First-principles data

Q: What does B3PW91 give for HgNaF3 (R3c, #161)?
A: The calculated band gap is 3.5 eV.

Task: estimate the r²SCAN+rVV10 result for Bi2La6PTe3 (C2/m, #12).
Answer: formation energy -1.7 eV per atom

Q: What does r²SCAN give for VCu3SeS3 (R3m, #160)?
A: The rms displacement at 298 K (Cu, c) is 0.111 Å, the rms displacement at 298 K (Cu, perpendicular to c) is 0.113 Å, the rms displacement at 298 K (V, c) is 0.077 Å, the rms displacement at 298 K (V, perpendicular to c) is 0.079 Å, the rms displacement at 298 K (Se, c) is 0.086 Å and the rms displacement at 298 K (Se, perpendicular to c) is 0.101 Å.

Q: What does HSE06 give for VMg3O4 (P2/m, #10)?
A: The calculated least direct gap is 3.37 eV, the density is 4.13 g/cm³ and the energy above competing phases is -2 meV/atom.

Q: What does r²SCAN with HSE06 band edges give for N_i in anatase TiO2?
A: The zero phonon line (hole capture at charge -1) is 2.01 eV, the relaxation energy (hole capture at charge -1) is 1.11 eV, the mean phonon energy (hole capture at charge -1) is 57 meV, the lower bound on the Huang Rhys factor (hole capture at charge -1) is 19.7, the classical barrier to nonradiative capture (hole capture at charge -1) is 0.18 eV and the emission peak if radiative (hole capture at charge -1) is 0.89 eV.

Q: What does LDA give for Ga2PSb (R3m) (-2.4% uniaxial strain along [0001])?
A: The density of states within about 0.2 eV of the Fermi level is 0.044 states/eV per atom.

Task: estimate the r²SCAN+rVV10 result for BaGdAgS3 (Cmcm) (at 300 K).
Answer: median speed (heat carriers along the worst direction) 1.5 km/s and median lifetime (heat carriers along the worst direction) 15 ps

Q: What does rMS-RPBEl give for PtCo4Ti5 (P4/mmm, #123) (remark: doubtful: it includes the strain energy of another functional's geometry)?
A: The formation energy is -0.5 eV per atom.

Q: What does r²SCAN give for Zn3Mg3Ca (P2_1/m, #11)?
A: The reflectance (450 nm) is 73 %, the reflectance (550 nm) is 72 %, the reflectance (633 nm) is 69 % and the reflectance (650 nm) is 69 %.

Task: estimate the vdW-DF-cx result for YMg2N2 (P-3m1).
Answer: density 4.21 g/cm³, energy above competing phases 285 meV/atom and states at Fermi level 0.26 per eV per atom

Task: estimate the r²SCAN result for GaSc2Ge2 (P4/mbm, #127).
Answer: wavelength (dip in reflectance) 500 nm and reflectance (dip in reflectance) 53 %

Q: What does r²SCAN+rVV10 give for LiC5H3O2N4·2H2O (P1, #1)?
A: The bulk modulus is 29 GPa.

Task: estimate the r²SCAN result for AuCo8Hf3 (P3m1, #156).
Answer: plasma frequency 2.62 eV, rms Fermi velocity 1.78 ×10⁵ m/s, resistivity times mean free path 16.1 ×10⁻¹⁶ Ω m², lowest plasma frequency 2.59 eV, highest plasma frequency 2.67 eV and resistivity times mean free path along best axis 16.0 ×10⁻¹⁶ Ω m²

Q: What does MS2 give for chalcopyrite GaLiTe2 (I-42d, #122)?
A: The lattice constant a is 6.329 Å and the lattice constant c is 11.849 Å.
In experiments on it, a = 6.338, c = 11.701 Å (chalcopyrite, 300 K, powder XRD).

Task: estimate the r²SCAN+rVV10 with HSE06 band edges result for vanadium on the copper site in Ga2Cu2Te3S (C2, #5).
Answer: transition level above valence band (+2/+1) 0.11 eV, transition level below conduction band (+2/+1) 1.37 eV, transition level above valence band (+1/0) 1.19 eV, transition level below conduction band (+1/0) 0.29 eV, transition level above valence band (0/-2) 1.47 eV and transition level below conduction band (0/-2) 0.01 eV

Task: estimate the r²SCAN+rVV10 result for the (110) facet of Ga2Ag2Te3Se (C2, #5) (Ag-terminated, with Te beneath and, on the other side, Te-terminated, with Ga, Te and Ga beneath).
Answer: mean surface energy 0.42 J/m² and mean tensile surface stress averaged over directions 0.3 N/m

Q: What does r²SCAN give for Sc6BiSe3 (P2_1/m, #11)?
A: The resistivity times mean free path along worst axis is 53.7 ×10⁻¹⁶ Ω m².

Task: estimate the HSE06 result for tetragonal ZnGeAs2(110) grown on tetragonal CuGaSe2(110) (remark: not checked against measurements).
Answer: valence offset (film less substrate) 0.39 eV and conduction offset (film less substrate) 0.06 eV

Task: estimate the HSE06 result for mobile holes (h⁺) in hexagonal DyO3H3.
Answer: highest power factor over relaxation time (300 K) 4.9 ×10¹⁰ W/(m K² s), highest power factor over relaxation time (600 K) 17 ×10¹⁰ W/(m K² s) and highest power factor over relaxation time (900 K) 29 ×10¹⁰ W/(m K² s)

Task: estimate the LDA, Reuss's bound, as under hydrostatic pressure result for CsSCN (Pnma, #62).
Answer: bulk modulus 19 GPa
When it is measured, the bulk modulus is 13.2 GPa (adiabatic).

Task: estimate the r²SCAN+rVV10 result for HfAg2Te3 (P2_1/m, #11).
Answer: energy above hull 60 meV/atom, cohesive energy 3.89 eV/atom, density 7.57 g/cm³ and formation energy with spin-orbit coupling -0.467 eV/atom

Q: What does r²SCAN give for ZnPdPt2O6 (Cmmm) (at 600 K)?
A: The lattice thermal conductivity (a) is 8.0 W/(m K), the lattice thermal conductivity (b) is 6.2 W/(m K) and the lattice thermal conductivity (c) is 12 W/(m K).

Q: What does r²SCAN give for YbTlS2 (R-3m, #166) (300 K)?
A: The lattice thermal conductivity is 1.8 W/(m K), the isotopically pure lattice thermal conductivity is 1.8 W/(m K), the lattice thermal conductivity in 100 nm grains is 1.5 W/(m K), the lattice thermal diffusivity is 1.1 mm²/s, the isochoric heat capacity is 1.56 MJ/(m³ K) and the heat capacity weighted anharmonic linewidth percent of frequency is 3.4.

Q: What does r²SCAN give for Rh2Ni2GeSi (P4mm, #99)?
A: The volume is 13 Å³ per atom.